ordered KLiS0.5Se0.5 [P4mm, no. 99]
functional: rMS-RPBEl
computed largest gap near EF: 3.636 eV
computed energy separation between the highest filled and lowest empty states: 3.636 eV

N2 Sc1 Y1 [P2/m, no. 10]
functional: HSE06 hybrid DFT
computed largest gap near EF: 0.992 eV
computed energy separation between the highest filled and lowest empty states: 0.992 eV

Sr2CoTeO6 [P21/c], Ni substituting for Co, 1 in 4
functional: DFT (PBEsol)
computed largest gap near EF: 0.234 eV
computed energy separation between the highest filled and lowest empty states: 0.234 eV

ordered AlP0.4Sb0.6 [Imm2, no. 44]
functional: r2SCAN meta-GGA
computed largest gap near EF: 0.746 eV
computed energy separation between the highest filled and lowest empty states: 0.746 eV

Ca3 Co1 Mn1 O6 [R-3c, no. 167], neutral oxygen vacancy defect, 44-atom cell
functional: HISS
computed largest gap near EF: 2.064 eV
computed energy separation between the highest filled and lowest empty states: 2.064 eV
M_tot per cell: 24 μB
largest atomic spin magnetic moment: 3.274 μB
experiment: Ca3 Co1 Mn1 O6 (R-3c): band gap 1.73 eV (film, UV-visible absorption)

B7P2As3Sb2 [R3m], Ni substituting for B (next to 1 As and 3 P), 1 in 28
functional: DD-r2SCANH
remark: doubtful: the moment doesn't fit the electron count, so bands are partly filled on this k-mesh
computed largest gap near EF: 0.256 eV
computed energy separation between the highest filled and lowest empty states: 0.000 eV
M_tot per cell: 2 μB
largest atomic spin magnetic moment: 0.838 μB

ordered WSe0.75Te1.25 [P3m1, no. 156], arsenic dopant on a tellurium site (site 3 of 5), 1 in 15
functional: DD-RSH-CAM
remark: doubtful
computed largest gap near EF: 0.829 eV
M_tot per cell: 0.500 μB
largest atomic spin magnetic moment: 0.096 μB

NaGaGeS4 [I-4], B substituting for Ge, 1 in 4
functional: r2SCAN+rVV10
computed largest gap near EF: 2.879 eV
computed energy separation between the highest filled and lowest empty states: 0.000 eV